Computed values

* L12 VPd3, -1% biaxial strain parallel to (001): AM05 magnetization M 0.3 Bohr magnetons per atom
* tetragonal MgMo2Ir3 in P4/mmm: r2SCAN bulk modulus B 239 GPa
* rhombohedral Sc8CN3S3 in R-3m: r2SCAN Im ε_inter at ħω = 3 eV 4.1, Im ε_inter at ħω = 5 eV 7.3
* monoclinic PdP2O6 in C2/c: r2SCAN mean atoms-in-molecules (AIM) basin volume for Pd 20.9 Å^3, mean atoms-in-molecules (AIM) basin volume for P 2.9 Å^3, mean atoms-in-molecules (AIM) basin volume for O 15.8 Å^3
* monoclinic BaSrY2S5 in C2/m: r2SCAN theoretical Eg (direct) 1.92 eV
* Rb4PdP2Se8 in P-1: r2SCAN+rVV10 shifted to the HSE06 gap theoretical optical absorption onset relative to Eg 0.22 eV, photon energy at which the direct absorption coefficient reaches 10 μm⁻¹ 3.28 eV, α_direct at λ = 589 nm 0.00 per μm, η_max of an ideal 0.5 μm thick solar cell (direct transitions only) 11.7 %
* tetragonal Co4AgAl5 in P4/mmm: PBEsol V/N 12 Å^3/atom
* monoclinic RhPd2Pt6 in C2/m: r2SCAN Curie temp. 377 K, magnetic transition temperature (MFA) 618 K, Weiss constant θ 504 K, spin wave (SW) bandwidth WSW 832 meV
* tetragonal Cs2KHTe in P4/mmm: r2SCAN+rVV10 in-plane (ab) electron effective mass 0.45 m0, electron effective mass along [001] 0.49 m0
* triclinic C16H13NO4S in P-1: r2SCAN+rVV10 absolute value of eQV_zz/h at the sulfur nucleus 8.45 MHz, highest-frequency S NQR line 4.33 MHz
* chalcopyrite cadmium silicon diarsenide: r2SCAN bulk modulus B 68 GPa
* tetragonal Ag2CuAsS4 in I-4: PBEsol (remark: without LO-TO splitting) highest Γ-point phonon frequency 340 cm^-1
* Li2Ca6Sc4O11 in R-3m: r2SCAN minimum plasma energy over polarizations 0.22 eV, ratio of the second-largest to the largest principal plasma energy 1, α_sol (flat surface) 70 %, LSPR quality factor −ε′/ε″ (λ = 555 nm) 0.00, reflectance R at λ = 555 nm 7 %
* rhombohedral Sc4SeS2 in R-3m: SevenNet-0 (machine-learned potential) V/N 21 Å^3/atom
* tetragonal CrOF2 in P4/mmm: AM05 (remark: not the ground state) E_f -2.1 eV atom⁻¹
* tetragonal ordered BeTe0.75Se0.25 in P-4m2: r2SCAN V/N 21 Å^3/atom
* monoclinic CuGe2AsTe in P21/c: r2SCAN+rVV10 shear modulus G 13 GPa, Young's modulus E 35 GPa
* VRu2Zn in Fm-3m: MS2 theoretical bandgap 0.0 eV
* P2/c ZnWO4(010) on R-3m SrCN2(11-20): r2SCAN+rVV10 with HSE06 band edges valence-band edge of ZnWO4 above that of SrCN2 -2.08 eV, conduction-band edge of ZnWO4 above that of SrCN2 -2.14 eV
* rhombohedral Li2TlAgCl6 in R3: r2SCAN mean atoms-in-molecules (AIM) basin volume for Li 3.8 Å^3, mean atoms-in-molecules (AIM) basin volume for Tl 18.2 Å^3, mean atoms-in-molecules (AIM) basin volume for Ag 19.8 Å^3, mean atoms-in-molecules (AIM) basin volume for Cl 29.6 Å^3
* monoclinic ordered Sn0.2Ge0.2Si0.6 in C2/m: r2SCAN theoretical smallest valence-to-conduction band gap at the same k-point 0.798 eV
* haydeeite (Cu3Mg(OH)6Cl2): r2SCAN+U+rVV10 3p orbital population per Cl atom (occupied states) 5.7, centroid of the occupied Cl 3p PDOS (E_VBM = 0) -1.58 eV
* amorphous 80.4ZnO-11.7Ga2O3-7.8SiO2 (mol%): r2SCAN (remark: a learned potential made the glass) DC dielectric constant 11.0
* rhombohedral ScHf4Zr3N8 in R-3m: r2SCAN Sc-3d N(EF) per eV per Sc atom 0.41, Hf-5d N(EF) per eV per Hf atom 0.41, Zr-4d N(EF) per eV per Zr atom 0.62, N-2p N(EF) per eV per N atom 0.10
* tetragonal RuAgO4 in I-4: MACE-MPA-0 (machine-learned potential) lowest zone-center optical phonon frequency (negative if imaginary) 57.26 cm^-1
* amorphous Ge40Sb8Te52: r2SCAN with HSE06's shift (remark: a learned potential made the glass) n at 1550 nm 4.879
* rhombohedral Li8IrO6 in R-3: r2SCAN m* of holes parallel to the (001) plane 8.2 m0, m*h,∥c 20 m0
* C3H8ON2 in Fdd2: r2SCAN+rVV10 mean atoms-in-molecules (AIM) basin volume for C 7.4 Å^3, mean atoms-in-molecules (AIM) basin volume for H 6.1 Å^3, mean atoms-in-molecules (AIM) basin volume for O 18.4 Å^3, mean atoms-in-molecules (AIM) basin volume for N 13.4 Å^3
* SmCoSi in P4/nmm, at 6 GPa: PBEsol volumetric change -7.122 %
* rhombohedral Ag2UBr6 in R-3: r2SCAN+U unsigned on-site spin magnetic moment (U, w/ SOC) 1.86 μB, net spin moment μS from a spin-orbit calculation 1.90 μB per formula unit
* vistepite (Mn4SnH2Si4B2O18): r2SCAN+U V/N 11 Å^3/atom [experiment: volume 10.94 Å³/atom (diffraction)]
* monoclinic TlMnPuS3 in P21/m: r2SCAN+rVV10 V/N 26 Å^3/atom